Calculated properties

## TlCd3(CO3)4 (R32)
DFT-r2SCAN results
Vzz(Tl): -5.37 ×10²¹ V/m²
quadrupole asymmetry parameter for thallium: 0.00
Vzz(Cd): -1.80 ×10²¹ V/m²
quadrupole asymmetry parameter for cadmium: 0.06

## Sm4O4Se3 (Amm2), at 300 K
DFT-r2SCAN results
median group velocity vg of the heat carriers in the most thermally resistive direction: 1.8 km s⁻¹
median heat-carrier lifetime in the least thermally conductive direction: 27 ps

## SrTiN2 (P4/nmm)
DFT-r2SCAN results
electronic dielectric permittivity εel (r2SCAN meta-GGA): 7.28

## non-crystalline Zr24.7Hf6.7Si2O66.7
r²SCAN+rVV10 results
remark: a learned potential made the glass
density (d): 6.127 g/cm3
Young modulus: 136.993 GPa
average coordination number of the cations: 6.384
mean nearest-neighbour bond distance: 2.107 Å
energy of formation: -3.625 eV atom⁻¹

## ZrSnO4 (Cmmm)
HISS results
computed smallest valence-to-conduction band gap at the same k-point: 4.859 eV

## CsMnNpS3 (P21/m)
r²SCAN+rVV10 results
magnetic moment: 0.00 Bohr magnetons per atom

## Y2Pt7Ga12 (P-6)
DFT-r2SCAN results
yttrium 4d occupation number per atom: 1.9
centroid of the occupied Y 4d PDOS (EF = 0): -3.03 eV
platinum 5d occupation number per atom: 8.9
centroid of the occupied Pt 5d PDOS (EF = 0): -4.19 eV
gallium 4s occupation number per atom: 1.1
centroid of the occupied Ga 4s PDOS (EF = 0): -7.32 eV

## Ru2ZrGe (Fm-3m), 600 K
DFT-r2SCAN results
cubic anharmonic force as a percentage of the harmonic force at classical thermal displacements: 15
4ph percentage of the scattering rate of heat-carrying modes: 22
percentage contribution of tunneling to thermal conductivity: 2

## cerium(III) carbonate fluoride (P-62c)
r²SCAN+U results
V/N: 11.9 Å3/atom
experimental value: volume = 12.07 Å³/atom (diffraction)

## NaCu3F6 (Cmmm)
r²SCAN+U results
magnetic moment: 0.20 Bohr magnetons per atom

## Ca2YO3 (P-3m1)
TM results
density of states within about 0.2 eV of the Fermi energy: 0.177 states/eV per atom

## LaCrN2 (P3_121)
DFT-PBEsol results
density of states within about 0.4 eV of the Fermi energy: 0.625 states/eV per atom